Calculations on p-type transport in InBiSe3 (Cmc21) with r²SCAN + SOC (remark: The undoped crystal's own electrons and holes change the coefficient by 10 μV/K or more up to 10¹⁸ per cm³ at 900 K, and the second set's often at heavier doping and lower temperature too. Those values hang on the gap, and on giving electrons and holes the same relaxation time. r2SCAN usually makes a gap too narrow. HSE06 gives these bands a gap of 1.15 eV) yield a S at carrier concentration 1e+18 cm⁻³ and T = 300 K of 499 uV/K, a S at carrier concentration 1e+19 cm⁻³ and T = 300 K of 312 uV/K, a S at carrier concentration 1e+20 cm⁻³ and T = 300 K of 173 uV/K and a S at carrier concentration 1e+21 cm⁻³ and T = 300 K of 60 uV/K.
With r²SCAN, we obtain for ordered In0.8Ga0.2P0.2As0.8 (R3m) ((0001) plane strained biaxially by +4.5%) a minimum optical phonon frequency ω_min at the Γ point (imaginary modes negative) of 35.55 cm-1.
With r²SCAN, we obtain for olivine-type HoNaGeO4 a m*_DOS (electrons) of 0.44 m_0, an effective conduction band density of states (300 K) of 7.3e+18 cm^-3, a ΔE to next CB of 1.19 eV, a hole mass of 3.3 m_0, a hole density-of-states effective mass of 6.7 m_0 and an effective density of states in the valence band at 300 K of 4.3e+20 cm^-3.
With r²SCAN with hybrid band edges, we obtain for an amorphous B2Ba2O5 gate dielectric on 4H-SiC (remark: a learned potential made the glass) a valence band discontinuity (barrier for holes) of 2.432 eV.
With r²SCAN+U, we obtain for NbCoBaO5 (C2/c) a Co NQCC (absolute value) of 146 MHz, a highest-frequency Co NQR line of 30.1 MHz, a main component Vzz of the EFG tensor at Nb of 6.73 ×10²¹ V/m², an asymmetry parameter of the electric field gradient at Nb of 0.80, a Nb NQCC (absolute value) of 52.1 MHz and a highest-frequency Nb NQR line of 8.22 MHz.
With r²SCAN, we obtain for BiCuC2O6 (P21) a theoretical energy band gap of 1.81 eV.
Calculations on PaTl2F7 (C2/c) with r²SCAN yield a hole effective mass along the b axis of 1.5 m_0, a hole effective mass at 19° from the normal to the ab plane of 1.7 m_0 and an effective mass of holes at 19° to the a-axis of 4.5 m_0.
With HISS, we obtain for ScLaMg6 (P4/mmm) a theoretical energy band gap of 0.00 eV.
With HSE06, we obtain for Cu2MgSiSeTe3 (Cm) a volume of 26.5 Å³/atom.
With HSE06, we obtain for NiCo3As3S5 (R3) a theoretical spin-resolved band gap (one channel) of 2.42 eV.
With r²SCAN+SOC, we obtain for ZrTiPdIn (P4mm) a theoretical energy band gap of 0.00 eV.
Calculations on InxGa1−xP (x = 0.9375)/InxAl1−xAs (x = 0.625) on InP(001) with HSE06 + SOC yield a conduction band offset ΔEc (positive if lower in In0.9375Ga0.0625P) of 0.047 eV, a valence band offset ΔEv (positive if lower in In0.625Al0.375As) of -0.264 eV, a theoretical band gap Eg of In0.9375Ga0.0625P of 1.365 eV and a theoretical band gap Eg of In0.625Al0.375As of 1.149 eV.
Calculations on Rb2In2(Te4O10)(TeO3)2 (P-1) with PBE0 yield a theoretical energy band gap of 5.12 eV.
With PET-MAD-S 1.6+D3(BJ) (machine-learned potential), we obtain for ordered Sc0.6Ga0.4N (I-4m2) ((001) plane strained biaxially by -3.6%) an elastic strain energy of 21.39 meV atom⁻¹ and a mean biaxial stress (tension positive) of -7.719 GPa.
Calculations on AuAg2Ca5 (I4/mcm) with r²SCAN yield an interband part of Im ε(ω) at a photon energy of 0.5 eV of 73, an interband part of Im ε(ω) at a photon energy of 0.75 eV of 51, an interband part of Im ε(ω) at a photon energy of 1 eV of 37, an interband part of Im ε(ω) at a photon energy of 1.25 eV of 22, an interband part of Im ε(ω) at a photon energy of 1.5 eV of 14 and an interband part of Im ε(ω) at a photon energy of 2 eV of 7.3.
Calculations on hexagonal WC (P-6m2) with PBEsol yield a formation energy of -0.23 eV atom⁻¹. In experiments on it, the formation enthalpy is -40.1 kJ/mol (at 298 K, by combustion calorimetry).
With r²SCAN, we obtain for Cu3Gd3Sb4 (I-43d) (remark: may be too low, without LO-TO splitting) a highest phonon frequency ω_max of 199 cm-1.
With r²SCAN, we obtain for Ce2Pt8P (Amm2) a Fermi-level density of states of 0.68 per eV per atom.
Calculations on InSc3O4Cl2Br2 (Fmm2) with MACE-MPA-0+D3(BJ) (machine-learned potential) yield an incompressibility of 33 GPa.
With r²SCAN, we obtain for ZnRh4Ca2Ge3 (P-4m2) an incompressibility of 127 GPa.
Calculations on Cu6NiCo3Pt2 (Cm) with PBEsol yield a formation energy of 0.05 eV atom⁻¹.
With r²SCAN, we obtain for BeAgF3 (C2/c) an effective mass of electrons at an angle of 2° to [10−1] of 0.71 m_0 and a conduction-band effective mass normal to that direction of 0.64 m_0.
Calculations on WPd4 (R-3m) with r²SCAN yield an incompressibility of 209 GPa.
With r²SCAN, we obtain for RhCu2In (P4/mmm) (+2.4% uniaxial strain along [001]) (remark: without LO-TO splitting) a highest optical phonon frequency at Γ of 227 cm-1.